Calculated properties

Formula; Symmetry; System; Method; Remark; Result; lab value
rhombohedral FeScF6; R-3, rhombohedral; lattice fixed to that of FeAuF6; GGA-PBEsol; -; min. optical phonon freq. at Γ (imag. as negative) 59.81 1/cm; -
trigonal Pb3Ga3Ge2SbO14; P321, trigonal; -; GGA-PBEsol; -; "min. optical phonon freq. at Γ (imag. as negative) 29.65 1/cm; average ε∞ 4.536; direction-averaged n(0) 2.130; refractive index difference ne − no -0.013"; -
orthorhombic Sc4Bi2AsTe; Cmmm, orthorhombic; -; HSE; -; min. optical phonon freq. at Γ (imag. as negative) 63.48 1/cm; -
L12 Fe3Ga; Pm-3m, cubic; (001)-plane biaxial strain: -2%; HSE; -; min. optical phonon freq. at Γ (imag. as negative) 179.6 1/cm; -
triclinic AgSeO4; P-1, triclinic; -; HSE; doubtful: it relaxed to a cell whose proportions differ from the given one's by over 8%; min. optical phonon freq. at Γ (imag. as negative) 29.81 1/cm; -
rhombohedral GaB4As3Sb2; R3m, rhombohedral; -; r²SCAN; -; min. optical phonon freq. at Γ (imag. as negative) 22.49 1/cm; -
hexagonal Ti4Al3; P6/mmm, hexagonal; -; PET-MAD-S 1.6 (machine-learned potential); -; min. optical phonon freq. at Γ (imag. as negative) 154.7 1/cm; -
TaW2Mo5; I4/mmm; -; EAM (force field); -; min. optical phonon freq. at Γ (imag. as negative) 119.3 1/cm; -
tetragonal TiNb2Si2; P4/mbm, tetragonal; -; GGA-PBEsol; -; "min. optical phonon freq. at Γ (imag. as negative) 137.4 1/cm; basal-plane ρe-ph at room temperature 32.27 μΩ·cm; phonon-limited resistivity along the c axis at room temperature 20.97 μΩ·cm; λe-ph 0.164; electron mean free path at room temperature 12.19 nm"; -
OsSi2; P4/mmm; -; SevenNet-l3i5 (machine-learned potential); -; min. optical phonon freq. at Γ (imag. as negative) 180.0 1/cm; -
CaLaLuZn; I4/mmm; -; GGA-PBEsol; -; min. optical phonon freq. at Γ (imag. as negative) 54.84 1/cm; -
trigonal MgSnH6; P312, trigonal; -; GGA-PBEsol; -; min. optical phonon freq. at Γ (imag. as negative) 187.6 1/cm; -
YAuGe; P63mc; -; r²SCAN; -; min. optical phonon freq. at Γ (imag. as negative) 67.19 1/cm; -
tetragonal NaAg4Br5; I4/mmm, tetragonal; (001)-plane biaxial strain: -1.6%; MACE-MPA-0 (machine-learned potential); -; min. optical phonon freq. at Γ (imag. as negative) 20.93 1/cm; -
triclinic BeAg2GeTe3Se; P1, triclinic; (001)-plane biaxial strain: -1.5%; GGA-PBEsol; -; min. optical phonon freq. at Γ (imag. as negative) 28.08 1/cm; -
tetragonal LiAcPH; P4/nmm, tetragonal; -; SevenNet-0 (machine-learned potential); -; min. optical phonon freq. at Γ (imag. as negative) 64.42 1/cm; -
rhombohedral BaSrIrGa; R3m, rhombohedral; -; HSE; -; min. optical phonon freq. at Γ (imag. as negative) 53.52 1/cm; -
MgHgTe2; Pmn21; -; r²SCAN; -; min. optical phonon freq. at Γ (imag. as negative) 20.31 1/cm; -
rhombohedral ordered MgMnS1.5Te0.5; R3m, rhombohedral; -; PET-OMat-S (machine-learned potential); -; min. optical phonon freq. at Γ (imag. as negative) 35.75 1/cm; -
Zr2Sn3S7Se3; P3m1; -; r2SCAN+D3(BJ); -; min. optical phonon freq. at Γ (imag. as negative) 14.80 1/cm; -
orthorhombic Zn3SnS2Se2; Cmmm, orthorhombic; -; PET-MAD-S 1.6 (machine-learned potential); -; min. optical phonon freq. at Γ (imag. as negative) -116.0 1/cm; -
trigonal BaMgPd2Cd2; P-3m1, trigonal; -; r²SCAN; -; min. optical phonon freq. at Γ (imag. as negative) 45.51 1/cm; -
tetragonal AgGaSe2 (AGSe); P-4m2, tetragonal; -; r²SCAN; -; "min. optical phonon freq. at Γ (imag. as negative) 37.12 1/cm; Tr(κL)/3 at room temperature 1.529 W/mK; κL perpendicular to c at room temperature 1.756 W/mK; κL,c(300 K) 1.075 W/mK; direction-averaged lattice contribution to the thermal conductivity at room temperature with every element isotopically pure 1.538 W/mK"; AgGaSe2 (I-42d): thermal conductivity = 1 W/(m K) (295 K), thermal conductivity = 1.1 W/(m K) (single crystal, in the basal plane), thermal conductivity = 1 W/(m K) (single crystal, along c)
hexagonal Ga2AsTe; P6_3/mmc, hexagonal; -; GGA-PBEsol; -; min. optical phonon freq. at Γ (imag. as negative) 44.49 1/cm; -
InAlB2P4; Pmm2; at 10 GPa; GGA-PBEsol; -; min. optical phonon freq. at Γ (imag. as negative) 68.33 1/cm; -
monoclinic RuGe2; C2/m, monoclinic; external pressure of 15 GPa; PET-OMAD-S (machine-learned potential); -; min. optical phonon freq. at Γ (imag. as negative) 135.4 1/cm; -
tetragonal Cu2ScAlS4; I-42m, tetragonal; -; GGA-PBEsol; -; "min. optical phonon freq. at Γ (imag. as negative) 66.54 1/cm; average ε∞ 7.851; direction-averaged n(0) 2.802"; -
B11 TiAu; P4/nmm, tetragonal; [110], [001] shear strain component = +3.38%; HSE; -; min. optical phonon freq. at Γ (imag. as negative) 103.7 1/cm; -
cubic Kr (krypton); Pm-3n, cubic; external pressure of 1.5 GPa; rVV10; -; min. optical phonon freq. at Γ (imag. as negative) 25.68 1/cm; -
tetragonal ordered Cs0.5K1.5Te; P-4m2, tetragonal; -; r²SCAN; -; "min. optical phonon freq. at Γ (imag. as negative) 44.28 1/cm; Tr(κL)/3 at room temperature 0.762 W/mK; κL perpendicular to c at room temperature 0.860 W/mK; κL,c(300 K) 0.566 W/mK; direction-averaged lattice contribution to the thermal conductivity at room temperature with every element isotopically pure 0.764 W/mK"; -
LaBrI2; Cmcm; -3% biaxial strain in the (010) plane; r2SCAN+D3(BJ); -; min. optical phonon freq. at Γ (imag. as negative) 50.01 1/cm; -
trigonal ordered TiMoSe2.5Te1.5; P3m1, trigonal; (0001)-plane biaxial strain: +1%; rVV10; -; min. optical phonon freq. at Γ (imag. as negative) 12.07 1/cm; -